Simulation summary

Within PET-OMat-S+D3(BJ) (machine-learned potential), Cu2CdTiS2Se2 in Fmm2 (on the lattice of Cu2ZnTiS2Se2) is found to have a lowest Γ-point phonon frequency excluding acoustic modes (imaginary reported as negative) of 22.35 1/cm.
Cs2PdN12 in #14 was studied in r²SCAN, where its energy separation between the two highest valence bands equals 0.00 eV.
Sr6S5Se in #12 was studied in r²SCAN, where its orientationally averaged effective hole mass (harmonic average) equals 0.552 mₑ.
IrRh2ZrB in #123 was studied in r²SCAN, where its zirconium electric field gradient (Vzz) equals 1.81 ×10²¹ V/m², its EFG asymmetry parameter η at the Zr site equals 0.00, its Zr quadrupolar coupling constant CQ (absolute value) equals 7.71 MHz, its highest Zr NQR frequency equals 2.31 MHz and its rhodium electric field gradient (Vzz) equals -2.92 ×10²¹ V/m².
Co8Ir3Fe3 in #65 was studied in r²SCAN, where its net spin moment equals 1.85 μB per atom.
PtCaAs2O8 in #12 was studied in SevenNet-l3i5+D3(BJ) (machine-learned potential), where its compression modulus equals 68 GPa.
NiPu2HfS5 in Cmc21 was studied in r²SCAN, where its nickel site moment equals -0.32 μB and its hafnium site moment equals 0.04 μB.
Pd6Sn2As in P-62m was studied in r²SCAN, where its Im ε_inter at ħω = 3 eV equals 10 and its Im ε_inter at ħω = 5 eV equals 7.1.
Within r²SCAN + SOC, negative charge carriers (e⁻) in In2CuAgTe4 in #82 (remark: The undoped crystal's own electrons and holes change the coefficient by 10 μV/K or more up to 10¹⁸ per cm³ at 600 K and up to 10¹⁸ at 900 K, and the second set's often at heavier doping and lower temperature too. Those values hang on the gap, and on giving electrons and holes the same relaxation time. r2SCAN usually makes a gap too narrow. HSE06 gives these bands a gap of 0.75 eV) is found to have a S at carrier concentration 1e+18 cm⁻³ and T = 300 K of -136 μV K⁻¹, a S at carrier concentration 1e+19 cm⁻³ and T = 300 K of -48 μV K⁻¹ and a S at carrier concentration 1e+20 cm⁻³ and T = 300 K of -48 μV K⁻¹.
A H interstitial (H_i) in Cd2HgTe3 in #36 was studied in DD-RSH-CAM, where its transition level ε(−1/+1) measured from the VBM equals 1.29 eV and its transition level ε(−1/+1) measured down from the CBM equals 0.11 eV.
Within MACE-MPA-0+D3(BJ) (machine-learned potential), CsLaTe2 in R3m (-2.4% uniaxial strain along [11-20]) is found to have a volume per atom of 42.1 Å^3/atom.
Within r²SCAN+rVV10, the ferroelectric orthorhombic ZrO2(100)/tetragonal AgTcO4(001) interface is found to have a work of separation W_sep of 1.58 J/m^2, a shortest film–substrate distance of 2.30 Å and an interface dipole (ID) of 0.267 eV.
Within r²SCAN, HfSi2O6 in #15 (at 300 K) is found to have a κL of 11 W/m-K, an isotopically pure lattice thermal conductivity of 11 W/m-K, a κL at 100 nm grain size of 6.6 W/m-K, a lattice thermal diffusivity αL of 5.0 mm²/s, a ρc_v of 2.11 MJ/(m³ K) and an anharmonic linewidth/frequency (heat-capacity-weighted, %) of 1.1.
Within r²SCAN, Hf4SiAs in #124 is found to have a density of states at the Fermi energy including spin-orbit interaction of 0.34 per eV per atom.
Within r²SCAN, h-RuZrAs (11-21) (outermost layer 2 As, subsurface 2 Zr) is found to have an electron work function of 3.92 eV.
Within r²SCAN+rVV10, Ag3SbTe4 in #31 (remark: without LO-TO splitting) is found to have an ω_max(Γ) of 185 1/cm.
YMn2SiP in I4mm was studied in PBEsol+DMFT, where its largest local d moment surviving at long times in the paramagnet equals 1.911 μB and its maximum equal-time d-shell moment equals 2.590 μB.
Within r²SCAN, ordered Ta1.5Nb1.5W in #47 is found to have a stiffness matrix element C11 of 282 GPa, a stiffness matrix element C12 of 201 GPa, a stiffness matrix element C13 of 174 GPa, a stiffness matrix element C22 of 287 GPa, a stiffness matrix element C23 of 164 GPa and a stiffness matrix element C33 of 309 GPa.
Within r²SCAN, ZnCoSc2 in #123 is found to have a volume per atom of 17.1 Å^3/atom.
Within WC, HfNb3P2 in I4mm (remark: doubtful: it includes the strain energy of another functional's geometry) is found to have a ΔEf of -0.85 eV per atom.
Within PBEsol, LiN3 in #12 is found to have a ΔEf of -0.23 eV per atom. In the lab, it shows a formation enthalpy of 10.8 kJ/mol, or 0.028 eV/atom (298 K).
Substitutional F on the O site (FO) in Nb3HfO6 in #148 (site 18f at 0.08 0.5 0.83, in the growth that favours it most) was studied in r²SCAN with HSE06 band edges, where its E_form (EF at midgap) equals 0.90 eV.
defect stannite In2ZnSe4 was studied in r²SCAN+rVV10 and r²SCAN, where its maximum thickness-shear electromechanical coupling coefficient k² equals 1.9 %, its maximum effective transverse piezoelectric stress constant of a clamped thin film equals 0.23 C m⁻² and its maximum energy harvesting figure of merit equals 0.59 GPa.
Within r²SCAN+U+rVV10, kambaldaite (NaNi4(CO3)3(OH)3·3H2O) is found to have a dNN(H–O) of 0.97 Å, a dNN(C–O) of 1.27 Å, a dNN(Ni–O) of 2.01 Å and a dNN(Na–O) of 2.30 Å.
GaGeSe3 in #162 was studied in r²SCAN+rVV10, where its mean Ga Bader volume equals 12.8 Å³, its mean Ge Bader volume equals 16.4 Å³ and its mean Se Bader volume equals 29.9 Å³.
Ac2LaNa3Te6 in #12 was studied in r²SCAN+rVV10, where its energy above hull (E_hull) equals 2 meV per atom, its E_coh per atom equals 4.17 eV per atom, its density equals 5.55 g/cm^3 and its ΔHf (incl. SOC) equals -1.641 eV per atom.
Within r²SCAN, PtMnSrO6 in #149 (at 600 K) is found to have a cubic force at classical thermal amplitudes (% of harmonic) of 21, a percentage of the inverse lifetime of heat-carrying phonons due to four-phonon collisions of 12 and a percentage contribution of tunneling to thermal conductivity of 9.
Within HSE06+D3, CsMnBr3 in P63/mmc is found to have a spin magnetic moment μS on the manganese atom of 4.52 μB. Experimentally, it has an ordered moment of 3.3 μB (for Mn, extrapolated to 0 K, by neutron scattering).
Within r²SCAN, antiperovskite AlLa3C is found to have a real dielectric function ε1(633 nm) of -4.0 and an imaginary part of the relative permittivity at 633 nm of 19.
CaGeSeO6 in #149 was studied in HISS+SOC, where its volume per atom equals 11.4 Å^3/atom.
Cd3Au2 (01-11) in #164 was studied in r²SCAN+rVV10, where its electron work function equals 4.17 eV.
ScAs/Ga2AsP(001) was studied in r²SCAN with HSE06 band edges (remark: this method failed a lab check: a barrier's change between two contacts on one III–V crystal; this method failed a lab check: a barrier's change between two nitrides or other such compounds on Si or Ge), where its electron barrier height equals 1.52 eV and its hole barrier height equals 0.289 eV.